{"formula": "beta-O7Si2Y2 (110)", "case": "slab thickness = 10.7 Å", "xc": "DFT-PBEsol", "computed Eg^dir [eV]": 4.282}
{"formula": "Al4InIrSc", "sg": "No. 123", "xc": "DFT-r2SCAN", "D_calc [g/cm3]": 6.11, "cohesive energy [eV/atom]": 4.64, "DOS(EF) [per eV per atom]": 0.26}
{"formula": "wurtzite SZn", "case": "biaxially strained by +3% in the (0001) plane, cell otherwise fixed", "xc": "PET-OMat-S+D3(BJ) (machine-learned potential)", "E(ε) − E(0) [meV atom⁻¹]": 18.20, "mean in-plane stress σ∥ (positive = tensile) [GPa]": 4.753}
{"formula": "CsAuBr2Cl", "sg": "I4/mmm", "xc": "r2SCAN+rVV10", "D_calc [g/cm3]": 5.47, "energy relative to the most stable decomposition products [meV atom⁻¹]": -3, "cohesive energy [eV/atom]": 2.90}
{"formula": "Ba7In2Ni", "sg": "No. 44", "xc": "DFT-r2SCAN", "formation energy from the elements [eV/atom]": -0.2}
{"formula": "Cs2IO6Y", "sg": "No. 225", "xc": "DFT-HSE06", "computed bandgap energy [eV]": 3.9}
{"formula": "ordered W0.5Mo0.5SSe", "sg": "No. 187", "case": "-3% (0001) biaxial strain", "xc": "rev-vdW-DF2", "computed Eg^dir [eV]": 0.940, "expt.": "W0.5Mo0.5SSe (alloy, P63/mmc): optical gap 1.74 eV (nanostructure, UV-Vis absorbance)"}
{"formula": "LuO8V2Y", "sg": "No. 119", "xc": "DFT-r2SCAN", "magnetization M [μB per atom]": 0.0}
{"formula": "rock salt NSc", "sg": "No. 225", "xc": "DFT-PBEsol", "D_calc [g/cm3]": 4.396, "average nearest-neighbor distance [Å]": 2.233, "lattice parameter along the a axis [Å]": 4.466, "average nearest-neighbor distance around Sc (CN = 6) [Å]": 2.233, "expt.": "density 4.2 g/cm³, a = 4.501 Å (rock-salt, relaxed)"}
{"formula": "BaSe4SnSr2", "sg": "No. 123", "xc": "DFT-r2SCAN", "formation energy from the elements [eV/atom]": -1.9}
{"formula": "zinc blende InP", "xc": "r2SCAN+rVV10 with independent particles and G0W0's gap, at 1064 nm", "Δn at 1064 nm (for hν < direct Eg)": 0.000, "real part of the refractive index at 1064 nm (provided the direct gap exceeds the photon energy)": 3.15}
{"formula": "hexagonal CdTe", "xc": "r2SCAN, of the electrons alone, at long wavelengths", "refractive index (RI)": 2.703, "optical birefringence": 0.019, "expt.": "CdTe (F-43m): refractive index 2.84 (at 1000 nm, 295 K)"}
{"formula": "O4Rb3V", "sg": "No. 121", "xc": "r2SCAN+rVV10", "magnetization M [μB per atom]": 0.0}
{"formula": "AgF7Nb", "sg": "No. 1", "xc": "DFT-r2SCAN", "remark": "the magnetic order is undecided", "maximum local magnetic moment [Bohr magnetons]": 0.60, "Js [T]": 0.09, "ferromagnetic stabilization energy relative to the lowest competing magnetic order [meV per magnetic atom]": -0.2}
{"formula": "Sc2GaN3", "sg": "Cm", "xc": "DFT-PBEsol", "D_calc [g/cm3]": 4.444, "average nearest-neighbor distance [Å]": 2.020, "lattice parameter along the a axis [Å]": 11.08, "b [Å]": 3.490, "cell parameter along the c axis [Å]": 7.806, "β (conventional cell) [°]": 92.42}
{"formula": "AgBiPbTe3", "sg": "No. 44", "xc": "r2SCAN+rVV10", "magnetization M [μB per atom]": 0.0}
{"formula": "BiCs3F6", "sg": "No. 225", "xc": "r2SCAN+rVV10", "cell volume per atom [Å³/atom]": 25}
{"formula": "Si2Sr", "sg": "No. 166", "xc": "PET-OMAD-S (machine-learned potential)", "softest optical mode frequency at q = 0 (negative if unstable) [cm⁻¹]": 130.3}
{"formula": "AgO4Pt2", "sg": "No. 166", "xc": "DFT-r2SCAN", "D_calc [g/cm3]": 10.38, "cohesive energy [eV/atom]": 4.08, "DOS(EF) [per eV per atom]": 0.26}
{"formula": "zinc blende SeZn", "case": "-1% axial strain in the [001] direction", "xc": "WC", "cell volume per atom [Å³/atom]": 22, "expt.": "unstrained SeZn (F-43m): volume 22.76 Å³/atom (diffraction)"}
{"formula": "Ni3PSi5", "sg": "No. 156", "xc": "DFT-r2SCAN", "magnetization M [μB per atom]": 0.0}
{"formula": "Ti2CuAg", "sg": "P4/mmm", "xc": "DFT-PBEsol", "formation energy from the elements [eV/atom]": 0.0}
{"formula": "CoNiBe2", "sg": "Fm-3m", "xc": "DFT-r2SCAN", "formation energy from the elements [eV/atom]": -0.4}
{"formula": "CrNaSe2", "sg": "No. 166", "xc": "HSEsol", "largest local spin magnetic moment μ_spin [Bohr magnetons]": 3.256, "expt.": "ordered moment 2.36 μB (for Cr, powder neutron diffraction)"}
{"formula": "BaNi2P2", "sg": "No. 139", "xc": "DFT-PBEsol", "cell volume per atom [Å³/atom]": 18}
{"formula": "GaAs containing 1.1×10¹⁵ germanium atoms per cm³ and subjected to +0.27% strain", "xc": "VASP (r2SCAN)", "dopant ionisation energy [meV]": 28.6, "root-mean-square radius [nm]": 3.51, "dopant freeze-out temperature [K]": 60.8}
{"formula": "breithauptite (NiSb)", "sg": "P63/mmc", "case": "+3% uniaxial strain along [0001]", "xc": "DFT (LDA)", "cell volume per atom [Å³/atom]": 16, "expt.": "unstrained NiSb (P63/mmc): volume 17.28 Å³/atom (diffraction)"}
{"formula": "Al2As2MgSe4", "sg": "No. 164", "xc": "DFT-HSE06", "computed Eg^dir [eV]": 1.17}
{"formula": "CsLaO12P4", "sg": "No. 4", "xc": "DFT-HSE06", "computed Eg^dir [eV]": 7.18}
{"formula": "ordered SnS0.25Se0.5Te0.25", "sg": "No. 6", "case": "2D slab, 1L", "xc": "rev-vdW-DF2", "remark": "doubtful", "electron effective mass m* [mₑ]": 0.20}
{"formula": "AuNaTe", "sg": "No. 62", "xc": "r2SCAN+rVV10", "formation energy from the elements [eV/atom]": -0.6}
{"formula": "ordered In0.5Ga0.5N", "sg": "No. 160", "xc": "PET-OMAD-S (machine-learned potential)", "formation energy from the elements [eV/atom]": -0.2}